Calculated properties

## CdIn2O4 [Pnma]
DFT-LDA results
net magnetic moment μ: 0.00 μ_B/atom

## LaY3 [Cmcm]
r2SCAN meta-GGA results
formation energy: 0.03 eV atom⁻¹

## C$_{5}$H$_{6}$F$_{6}$O$_{2}$ [P1, no. 1]
r²SCAN+rVV10 results
formation energy relative to the convex hull: 245 meV atom⁻¹
cohesive energy: 4.38 eV atom⁻¹
volumetric mass density: 2.03 g/cm³

## VW$_{4}$B$_{3}$ (vanadium tungsten boride) [Cmcm, no. 63]
r2SCAN meta-GGA results
volumetric mass density: 14.87 g/cm³
energy relative to competing phases: 46 meV atom⁻¹
cohesive energy: 7.31 eV atom⁻¹
total DOS at the Fermi energy: 0.42 per eV per atom

## Pr$_{2}$Co$_{2}$Al intermetallic [Immm, no. 71]
r2SCAN meta-GGA results
modulus of rigidity: 22.7 GPa
elastic modulus: 61.5 GPa
Poisson's ratio: 0.35
volumetric mass density: 6.75 g/cm³
incompressibility K: 69.4 GPa
universal anisotropy index A^U: 0.53

## BaKAuF$_{6}$ (barium potassium gold fluoride) [C2, no. 5]
r2SCAN meta-GGA results
remark: doubtful
average electron effective mass: 4.13 mₑ

## CrMnAl$_{2}$ intermetallic, slab cut parallel to the (110) plane, thickness ≈ 10 Å
HISS results
theoretical energy gap: 0.00 eV

## chalcopyrite CdGeP$_{2}$, -0.5% isotropic strain within the (001) plane
PBE0 results
cell volume per atom: 22.3 A^3/atom
experiment: unstrained CdGeP2 (I-42d): volume 22.15 Å³/atom (diffraction)

## MnNi2 [I41/amd], (116) surface, slab: large
r2SCAN meta-GGA results
adsorption energy E$_{ads}$ of N at the r2SCAN level: -0.51 eV

## NbW$_{5}$ intermetallic [C2/m, no. 12]
r2SCAN meta-GGA results
average nearest-neighbor distance around W (CN = 8): 2.757 Å

## C$_{3}$H$_{14}$AgClN$_{6}$OS$_{3}$ [P-1, no. 2]
r²SCAN+rVV10 results
band-gap shift per unit pressure: -25.7 meV/GPa
theoretical V(dE_g/dV): 0.39 eV
theoretical hydrostatic deformation potential of the lowest direct gap (dE/d ln V): 0.47 eV
incompressibility K: 15.0 GPa

## Pb2SnSTe2 [P3m1], -1.6% biaxial strain in the (0001) plane
DFT-LDA results
lowest q = 0 optical phonon frequency ν$_{opt}$ (minus sign if imaginary): 19.46 cm-1

## Yb$_{2}$IrGe$_{2}$ (ytterbium iridium germanide) [C2/m, no. 12]
r2SCAN meta-GGA results
N(E$_{F}$) including spin-orbit coupling: 2.50 per eV per atom

## ordered CdTe$_{0.25}$Se$_{0.75}$ [R3m, no. 160], F-for-Se substitution, Wyckoff 3a (0, 0, 0.06), at the chemical potential limit that most favors the defect
r²SCAN+rVV10 with HSE06 band edges results
remark: further charges may be stable
defect formation enthalpy with the Fermi energy at midgap: 1.08 eV

## Fe$_{9}$O$_{10}$ (iron oxide) [P-1, no. 2]
r²SCAN+U results
cell volume per atom: 10.4 A^3/atom

## KSbSe$_{2}$ [P-1, no. 2]
r²SCAN and r²SCAN+rVV10 results
static ε$_{r}$: 25.7

## ScCmO$_{3}$ [Pnma, no. 62]
r2SCAN meta-GGA results
average electron effective mass: 3.20 mₑ

## In$_{3}$N$_{2}$As [I4/mmm, no. 139]
r2SCAN meta-GGA results
formation energy: 0.32 eV atom⁻¹

## Hg$_{3}$HfO$_{2}$F$_{6}$ [R-3m, no. 166]
r²SCAN+rVV10 shifted to the HSE06 gap results
theoretical absorption edge offset above E$_{g}$: 1.27 eV
direct-transition absorption onset at α = 10 × 10⁴ cm⁻¹: 4.89 eV
linear absorption coefficient (direct transitions, 589 nm): 0.00 per μm
η$_{max}$ of an ideal 0.5 μm thick solar cell (direct transitions only): 1.4 %

## Zr$_{4}$Al intermetallic [I4/m, no. 87]
HSE06 hybrid DFT results
density of states within about 0.2 eV of the Fermi energy: 0.978 states/eV per atom
Hill shear modulus: 44.82 GPa
Young's modulus (Voigt–Reuss–Hill average): 116.0 GPa
single-crystal elastic constant C11: 144.9 GPa
single-crystal elastic constant C12: 73.54 GPa
single-crystal elastic constant C13: 69.99 GPa

## Mg2Ru5GaB2 [Pmc21]
r2SCAN meta-GGA results
B 2p orbital occupancy per atom: 2.4
occupied B 2p band center relative to the Fermi level: -4.20 eV

## DyPdAuSi$_{2}$ (dysprosium palladium gold silicide) [I-4m2, no. 119]
r2SCAN meta-GGA results
modulus of rigidity: 58 GPa
elastic modulus: 153 GPa

## Sr$_{2}$Ge (strontium germanide) [P6$_{3}$/mmc, no. 194]
r2SCAN meta-GGA results
nearest-neighbour Sr–Ge distance: 3.13 Å
Sr–Sr nearest-neighbor distance: 3.66 Å

## zinc-blende InP [F-43m], N on P's site, in the growth that favours it most
r²SCAN+rVV10 with HSE06 band edges results
formation energy in the 0 charge state with the Fermi level at the valence band maximum: 1.53 eV
formation energy in the -1 charge state with the Fermi level at the valence band maximum: 3.24 eV
formation energy in the -2 charge state with the Fermi level at the valence band maximum: 5.33 eV

## La6P2Te3Se [C2/m]
r²SCAN+rVV10 results
mean La Bader volume: 23.7 Å3
mean P Bader volume: 32.9 Å3
mean Te Bader volume: 42.0 Å3
mean Se Bader volume: 33.5 Å3

## Ca4Ru2O9 [P21/c], neutral O vacancy, site 4e at 0.13 0.04 0.86, O-rich
r2SCAN meta-GGA results
formation enthalpy: 3.51 eV

## C2/c Ta2O5(100) on Pna21 MgSiN2(010)
r²SCAN+rVV10 results
ideal work of separation: 2.66 J/m^2
minimum distance across the interface d$_{min}$: 1.70 Å
interface dipole barrier: 1.78 eV

## La$_{3}$PtAg intermetallic [C2/m, no. 12]
r2SCAN meta-GGA results
bandgap calculated with spin–orbit coupling (SOC): 0.00 eV

## Ag$_{3}$MnI$_{2}$F$_{6}$ [C2/m, no. 12]
r²SCAN+U results
principal EFG component V$_{zz}$ at the Mn site: 0.46 ×10²¹ V/m²
η of the EFG at Mn: 0.17
absolute value of the nuclear quadrupole coupling constant of manganese: 3.67 MHz
highest nuclear quadrupole resonance frequency of manganese: 1.10 MHz
principal EFG component V$_{zz}$ at the I site: -30.5 ×10²¹ V/m²
η of the EFG at I: 0.11

## TiP$_{2}$ (titanium phosphide) [Pnma, no. 62]
r2SCAN meta-GGA results
modulus of rigidity: 95.5 GPa
elastic modulus: 232 GPa
Poisson's ratio: 0.22
volumetric mass density: 4.28 g/cm³
incompressibility K: 136 GPa
universal anisotropy index A^U: 0.27
experiment: TiP2 (phase not stated): density 4.272 g/cm³ (X-ray)

## Sr$_{2}$MgSbAs [Cmc2$_{1}$, no. 36], n-type carriers
r²SCAN + spin-orbit coupling results
maximum S²σ/τ at 300 K for abs(S) ≥ 100 μV/K: 4.2 ×10¹⁰ W/(m K² s)
maximum S²σ/τ at 600 K for abs(S) ≥ 100 μV/K: 15 ×10¹⁰ W/(m K² s)

## YZrP (yttrium zirconium phosphide) [I4/mmm, no. 139]
r2SCAN meta-GGA results
abs. cross section per particle volume (small sphere in water, 400–700 nm): 18 μm²/μm³
abs. cross section per particle volume (small sphere in water, 700–1350 nm): 6.7 μm²/μm³